Al5Ni4Co (P3m1), -3.6% (0001) biaxial strain / HSE06 / net spin moment 0.3 μB per atom
C14 Fe2Hf / r²SCAN / net spin moment 1.2 μB per atom; vs experiment: Fe2Hf (Fd-3m): saturation moment per atom 1.12 μB (4.2 K, saturation magnetization)
TlUSeS2 (Pmmn) / r2SCAN+rVV10 / net spin moment 0.2 μB per atom
MnZn2AgSe4 (I-42m) / r²SCAN / net spin moment 0.5 μB per atom
Fe3Mn2 (Fmmm), pressurized to 12 GPa / PBEsol / net spin moment 1.5 μB per atom
Sn3Pt2PdYbCe2 (Amm2) / r²SCAN / net spin moment 0.0 μB per atom
Nb2PuRb3O8 (P-3m1) / r2SCAN+U / net spin moment 0.0 μB per atom
AlGaLa (I41md) / r²SCAN / net spin moment 0.0 μB per atom
Nb3LuO6 (P6322) / r²SCAN / net spin moment 0.0 μB per atom
Fe4Mo4GeSi3 (Pmn21) / PBEsol / net spin moment 0.0 μB per atom
Nb2TaLu3O12 (C2/c) / r²SCAN / net spin moment 0.0 μB per atom
NdSbSe (Pnma) / r2SCAN+rVV10 (remark: 4f moments left out) / net spin moment 0.0 μB per atom
SrCaScGaO5 (Cm) / HSEsol / net spin moment 0.0 μB per atom
In2Mg3Sc3 (Amm2) / r²SCAN / net spin moment 0.0 μB per atom
Mn2Se3S (P-3m1) / r2SCAN+rVV10 / net spin moment 1.0 μB per atom
Na2CoS2 (Ibam) / LDA / net spin moment 0.6 μB per atom